| Compound | Space group | System | Theory | Mn²⁺ emission energy [eV] |
|---|---|---|---|---|
| SrZnO2 | Pnma, #62 | - | a hybrid's calculation of manganese's light (HSE06 ΔSCF on r2SCAN+U's structure, scaled to measurement) | 2.15 |
| CaZrGeO5 | P-1, #2 | - | a hybrid's calculation of manganese's light (HSE06 ΔSCF on r2SCAN+U's structure, scaled to measurement) | 2.011 |
| Mg27Te23S4 | F-43m, #216 | - | a hybrid's calculation of manganese's light (HSE06 ΔSCF on r2SCAN+U's structure, scaled to measurement) | 2.4 |
| Li4Mg5Zn16Se21Cl4 | I-4m2, #119 | ion: Mn2+ | a hybrid's calculation of manganese's light (HSE06 ΔSCF on r2SCAN+U's structure, scaled to measurement) | 2.04 |